DFT results

Compound; Space group; Case; Functional; Volume [A^3/atom]; experiment
Co3Ni4Ge; R-3m, rhombohedral; -; r2SCAN; 10.9; -
KLi4NBr2; R-3m, rhombohedral; -; r2SCAN; 18.2; -
AgScInAl; Pmmm, orthorhombic; +0.75% uniaxial deformation along [010]; SCAN+rVV10; 19.0; -
Y4AlIn3O12; P-1, triclinic; -; PBEsol; 12.2; -
W2O4(PO4); P212121; -; r2SCAN+U; 13.9; volume = 13.69 Å³/atom (diffraction)
Co7Pd; P-6m2; -; r2SCAN; 11.3; -
KUCl6; C2, monoclinic; -; r2SCAN+U; 36.0; -
Li2TlAsBr6; R-3, rhombohedral; -; HSE06; 31.6; -
Pt2FeCo; Imm2, orthorhombic; -; PBEsol; 13.2; -
VMo3N4; P63mc, hexagonal; -; r2SCAN; 9.8; -
BaHfAs2; R-3m; -; r2SCAN+rVV10; 26.3; -
Cl; Cmce, orthorhombic; -; rev-vdW-DF2; 25.9; volume = 27.53 Å³/atom (22 K, diffraction)
V2CrCu; P4/mmm, tetragonal; -; MS-B86bl; 12.4; -
BaNb7O9; P4/mmm, tetragonal; -; r2SCAN; 12.9; volume = 12.86 Å³/atom (diffraction)
Rb3CuMg2Br9; C2/m, monoclinic; -; r2SCAN+rVV10; 29.0; -
Eu2(SO4)3; R-3c, rhombohedral; -; r2SCAN; 18.1; -